First-principles data

Calculations on monoclinic YS$_{2}$ (space group P2$_{1}$/c) (evaluated at temperature T = 300 K) with r2SCAN yield a lattice thermal conductivity (a) of 2.7 W/(m K), a lattice thermal conductivity (b) of 3.1 W/(m K) and a lattice thermal conductivity (c) of 2.8 W/(m K).
Calculations on triclinic C$_{6}$H$_{16}$B$_{10}$ (space group P$\bar{1}$) with r²SCAN+rVV10 yield an energy above hull of 102 meV/atom, a cohesive energy of 4.68 eV/atom and a density of 1.16 g/cm³.
Calculations on orthorhombic NbCr$_{2}$B$_{4}$ (space group Immm) with r2SCAN yield a unscreened plasma energy of free electrons of 3.59 eV, a lowest plasmon of 23.04 eV, a sunlight absorbed by an opaque piece of 43 %, a daylight through a 10 nm film of 23 % and a mean interband ε2 from 800 to 2500 nm of 42.
With a hybrid's calculation of manganese's light (HSE06 ΔSCF on r²SCAN+U's structure, scaled to measurement), we obtain for SrLaMgTaO6 (space group P21) an energy of Mn²⁺'s emission of 1.54 eV.
With PET-MAD-S 1.6 (machine-learned potential), we obtain for Sn2GeSi9 (space group P3m1) a lowest optical phonon at the zone centre (negative if imaginary) of 39.80 cm⁻¹.
Calculations on Si on V's site in V2O5 (space group C2/m) with r²SCAN+rVV10 with HSE06 band edges yield a zero phonon line (hole capture at charge -1) of 1.80 eV.
With r²SCAN+U, we obtain for orthorhombic Rb$_{2}$NaCoF$_{6}$ (space group Immm) an isochoric specific heat at 298 K of 0.607 J/(g K).
Calculations on Ag2HgGeTe3Se (space group Cm) with HSE06+SOC yield a undoped carriers of each sign (300 K) of 1.3e+15 per cm³, a undoped carriers of each sign (600 K) of 2.1e+17 per cm³ and a undoped carriers of each sign (900 K) of 1.9e+18 per cm³.
With HSE06, we obtain for the (100) surface of MgNiO3 (space group Pnma) (ending in 2 O over Mg, from the bulk band edges) a surface electron affinity of 6.58 eV.
With PBEsol, we obtain for Ba2SbO4 (space group I4/mmm) a magnetic moment of 0.00 μB per atom.
With r2SCAN, we obtain for tetragonal LaYAu (space group P4/nmm) a bulk modulus of 57 GPa.
Calculations on NaLiNb2O4 (space group P-3m1) with r2SCAN yield a highest phonon frequency of 719 cm-1, a highest longitudinal phonon frequency at gamma of 719 cm-1, a mean phonon frequency of 377 cm-1, a Debye temperature of the mean phonon frequency of 723 K, a widest phonon gap of 0 cm-1 and a zero point energy of 70.0 meV/atom.
With r2SCAN, we obtain for tetragonal ZnTiN$_{2}$ (space group I$\bar{4}$2d) a bulk over shear modulus of 2.72, a longitudinal sound speed of 7.23 km/s, a transverse sound speed of 3.59 km/s, a mean sound speed of 4.03 km/s, a Debye temperature of 524 K and a minimum lattice thermal conductivity of 1.5 W/(m K).
Calculations on orthorhombic La$_{2}$Pd$_{9}$In (space group Cmmm) with r2SCAN yield a theoretical band gap of 0.00 eV.
With r²SCAN+rVV10, we obtain for tetragonal La$_{2}$MgCBi (space group P4/mmm) a states at the Fermi level of 0.37 per eV per atom.
Calculations on FeSn2O2Cl2 (space group C2/m) with r²SCAN+U+rVV10 yield a gap slope with pressure of -98.0 meV/GPa, a theoretical gap slope with log volume of 2.78 eV, a theoretical least direct gap slope with log volume of 0.28 eV, a log moment slope with log volume of 0.02 and a hydrostatic bulk modulus of 28.4 GPa.
Calculations on monoclinic RuAsTe (space group P2$_{1}$/c) with r2SCAN yield a volume of 19.9 Å³ per atom.
Calculations on double perovskite La$_{2}$ZnTiO$_{6}$ with r2SCAN yield a rms displacement along one axis at 0 K (La) of 0.035 Å, a rms displacement along one axis at 0 K (Zn) of 0.041 Å, a rms displacement along one axis at 0 K (Ti) of 0.038 Å and a rms displacement along one axis at 0 K (O) of 0.058 Å.
With r2SCAN, we obtain for monoclinic BaMg$_{9}$Al$_{3}$ (space group C2/m) a theoretical band gap of 0.00 eV.
Calculations on orthorhombic C$_{4}$H$_{6}$ClN$_{3}$O$_{5}$ (space group Pca2$_{1}$) with r²SCAN+rVV10 yield a mean Bader basin volume (C) of 7.8 Å³, a mean Bader basin volume (H) of 3.4 Å³, a mean Bader basin volume (O) of 16.8 Å³, a mean Bader basin volume (N) of 14.4 Å³ and a mean Bader basin volume (Cl) of 5.4 Å³.
With r2SCAN, we obtain for rhombohedral BiZn$_{2}$ScO$_{6}$ (space group R3) a mean Bader charge (Bi) of 2.61 e, a mean Bader charge (Zn) of 1.35 e, a mean Bader charge (Sc) of 2.14 e and a mean Bader charge (O) of -1.24 e.
Calculations on interstitial gallium in hexagonal InGaO$_{3}$ with r²SCAN with HSE06 band edges (remark: further charges may be stable) yield a transition level above valence band (+3/+1) of 2.83 eV and a transition level below conduction band (+3/+1) of 0.45 eV.
With r2SCAN, we obtain for amorphous cobalt-iron-tantalum-boron (67 at.% Co, 11 at.% Fe, 10 at.% Ta and 12 at.% B) (remark: a learned potential made the glass; some cells are partly ordered) a harmonic heat capacity (100 K) of 0.195 J/(g K), a harmonic heat capacity (150 K) of 0.264 J/(g K), a harmonic heat capacity (200 K) of 0.303 J/(g K), a harmonic heat capacity (250 K) of 0.326 J/(g K), a harmonic heat capacity (300 K) of 0.341 J/(g K) and a harmonic heat capacity (400 K) of 0.357 J/(g K).
Calculations on monoclinic Zn$_{5}$S$_{2}$SeTe$_{2}$ (space group Cm) with HSE06 yield a lowest optical phonon at the zone centre (negative if imaginary) of 52.67 cm⁻¹.
With r2SCAN, we obtain for orthorhombic TiNb$_{2}$Ni$_{3}$Cu$_{3}$Al$_{3}$ (space group Imm2) a volume of 13.3 Å³ per atom.
With r2SCAN, we obtain for Y8CuAl2 (space group C2/m) (remark: metallic, and in good metals electrons carry most of the heat) a bulk over shear modulus of 2.10, a longitudinal sound speed of 4.15 km/s, a transverse sound speed of 2.24 km/s, a mean sound speed of 2.50 km/s, a Debye temperature of 246 K and a minimum lattice thermal conductivity of 0.53 W/(m K).
With r2SCAN, we obtain for trigonal Nb$_{3}$Mn$_{8}$Ga (space group P3m1) a log moment slope with log volume of 1.97 and a hydrostatic bulk modulus of 88.5 GPa.
Calculations on In2Sn2O5 (space group P21/c) with r²SCAN+rVV10 yield a formation energy of -1.66 eV per atom.
With HSE06, we obtain for a cobalt dopant on a scandium site in monoclinic YScSe$_{3}$ (space group C2/m) (2a site at (0, 0, 0)) a transition level above valence band (0/-1) of 0.36 eV and a transition level below conduction band (0/-1) of 1.08 eV.
Calculations on orthorhombic BaHoCo$_{4}$O$_{7}$ (space group Cmc2$_{1}$) with r²SCAN+U yield an electrons per atom (filled shells, Ba 5p) of 5.9, a band centre from the valence band top (filled shells, Ba 5p) of -12.19 eV, an electrons per atom (filled shells, Ho 5d) of 1.2, a band centre from the valence band top (filled shells, Ho 5d) of -3.60 eV, an electrons per atom (filled shells, Co 3d) of 7.1 and a band centre from the valence band top (filled shells, Co 3d) of -3.17 eV.
Calculations on rhombohedral BaCu$_{2}$Si (space group R3m) with r2SCAN yield a volume of 21.6 Å³ per atom.
With r²SCAN+rVV10, we obtain for the hexagonal Ti$_{2}$AlC (0001)/wurtzite-stannite Cu$_{2}$HgSiS$_{4}$ (010) interface a shortest distance across of 2.33 Å and an interface dipole of -0.0735 eV.